According to HISS, MnCaF6 [R-3] (ε_biax = +1.5% in the (0001) plane) has a volume of 16 Å³/atom.

At the r²SCAN level, Ba3HfO6 [P2/m] shows a volume of 17 Å³/atom.

At the r²SCAN level, Al2CuSrSi [I4mm] shows a volume of 19 Å³/atom.

At the r²SCAN level, Pu2GaBa3O9 [P-3m1] shows a volume of 15 Å³/atom.

According to HSE, ScYSrTe4 [P2/m] has a volume of 36 Å³/atom.

According to r2SCAN+rVV10, VF2 [P42/mnm] has a volume of 12 Å³/atom. Experimentally, VF2 (P42/mnm) has a volume of 12.44 Å³/atom (diffraction).

According to HISS, Ir2Ru2La2As3P [C2] has a volume of 19 Å³/atom.

At the r²SCAN level, In2Ca [P63/mmc] shows a volume of 27 Å³/atom.